Benchmark for alpha-SnO

Bulk modulus: calculated: DFT-LDA 46.31 GPa; PBE+D3(BJ) 40.75 GPa; r2SCAN+U+rVV10 46.2 GPa; r2SCAN+rVV10 46 GPa; rev-vdW-DF2 39.27 GPa; optB86b-vdW 43.18 GPa; optB88-vdW 36.13 GPa; rVV10 39.29 GPa; r2SCAN meta-GGA 37 GPa; DFT (PBEsol) 41 GPa | expt.: 35 GPa (powder, energy-dispersive X-ray diffraction under pressure)
Volume: calculated: r2SCAN+D3(BJ)-ATM 17.34 Å³/atom; revPBE+D3(BJ) 17.55 Å³/atom; PET-OMat (a learned potential that was trained on PBE), at its own relaxed structure and not DFT's 18.64 Å³/atom; PBE+D3 18.43 Å³/atom; DFT-LDA 16.67 Å³/atom; vdW-DF3-opt2 17.84 Å³/atom; DFT (PBE) 18.97 Å³/atom; PBE0 18.14 Å³/atom; PBE+rVV10L 17.86 Å³/atom; HSE06 hybrid DFT 18.12 Å³/atom; RPBE 22.06 Å³/atom; vdW-DF-C09 17.7 Å³/atom; PET-MAD (a learned potential that was trained on r2SCAN), at its own relaxed structure and not DFT's 18.65 Å³/atom; HSEsol 17.04 Å³/atom | expt.: 17.48 Å³/atom (diffraction); 17.46 Å³/atom (diffraction); 18.13 Å³/atom (296 K, diffraction)
Direct gap: calculated: GW (G0W0 from HSE06) 3.11 eV; DFT (PBE) 1.93 eV; LDA (VWN) 1.99 eV; vdW-DF3-opt2 2.06 eV; HSEsol 2.56 eV; optB86b-vdW 2.03 eV; r2SCAN+SOC 2.32 eV; HSE06 hybrid DFT 2.58 eV; r2SCAN meta-GGA 2.36 eV; r2SCAN, corrected for spin-orbit coupling 2.33 eV; r2SCAN+rVV10 2.25 eV; rev-vdW-DF2 2.04 eV; PBE0 3.34 eV; rSCAN 2.27 eV | expt.: 2.27 eV (smallest direct gap); 2.5 eV (smallest direct gap)
Cohesive energy: calculated: r2SCAN+rVV10 4.58 eV/atom; DFT (PBE) 4.41 eV/atom; AFQMC, on the r2SCAN structure 4.51 eV/atom; RPA, on the r2SCAN+rVV10 structure 4.29 eV/atom; r2SCAN meta-GGA 4.41 eV/atom | expt.: 4.3188 eV per atom (tetragonal, 0 K); 837.1 kJ/mol, or 4.338 eV per atom (standard enthalpy of atomisation at 298 K); 833 kJ/mol, or 4.32 eV per atom (heats of formation)
Debye temperature: calculated: r2SCAN+rVV10 274 K | expt.: 335 K (polycrystal, from elastic constants, ultrasonic pulse-echo speeds of sound); 203 K (crystalline, from Mössbauer recoil-free fraction, Mössbauer spectroscopy)
Heat capacity at 300 K: calculated: r2SCAN+rVV10 43.6 J/(K mol SnO); r2SCAN+rVV10, quasi-harmonic to first order, at constant pressure, with the electrons' part, if any 43.6 J/(K mol SnO) | expt.: 44.31 J/(mol K) (heat capacity, 298 K); 44.3 J/(mol K) (heat capacity, tetragonal, 298 K)